Calculated properties

Formula & Space group & System & lab value & Functional & Remark & Result \\
\hline
wurtzite InSb & P63mc & +3.6% shear strain between [1-100] and [0001] & - & PBEsol & - & minimum optical phonon frequency ω_min at the Γ point (imaginary modes negative) 28.00 cm-1 \\
SiO2(10-10) (P3221) with a FeP2(001) (Pnnm) overlayer, fit 2 & - & - & - & r2SCAN+rVV10 with HSE06 band edges & - & barrier height for holes going from FeP2 to SiO2 4.47 eV; barrier height for electrons going from SiO2 to FeP2 -1.78 eV \\
C12H17NO4S & P21 & - & - & r2SCAN+rVV10 & - & elastic constant C44 8.3 GPa; elastic constant C55 6.8 GPa; elastic constant C66 1.9 GPa; elastic constant C15 5.3 GPa; elastic constant C25 1.4 GPa; elastic constant C35 1.4 GPa \\
amorphous Ti0.8Ga0.2O1.63N0.18/4H-SiC insulator-semiconductor interface & - & - & - & dielectric-dependent PBE0 & a learned potential made the glass & theoretical insulator band gap 4.300 eV \\
Y6Rh5Cu & Cmmm & - & - & r2SCAN & - & reflectivity at 450 nm 35 %; reflectivity at 550 nm 44 %; reflectivity at 633 nm 56 %; reflectivity at 650 nm 58 % \\
open-framework Si (Si24) & - & Te substitutional (Te_{Si}) (site 2 of 3), site fraction 1/36 & undoped Si (Cmcm): band gap = 1.29 eV (powder, optical absorption edge) & r2SCAN & - & theoretical widest gap in the density of states around E_F 0.454 eV; theoretical gap between the highest occupied and lowest unoccupied levels 0.000 eV \\
monoclinic PaY2K3S6 & C2/m, #12 & - & - & r2SCAN+rVV10 & - & highest spin moment in any atom-centred sphere 1.07 μ_B \\
CoNi2Sn4 & C2/m & (110) surface, 3.8 Å film & - & WC & doubtful: it includes the strain energy of another functional's geometry & surface energy 1.40 J/m2 \\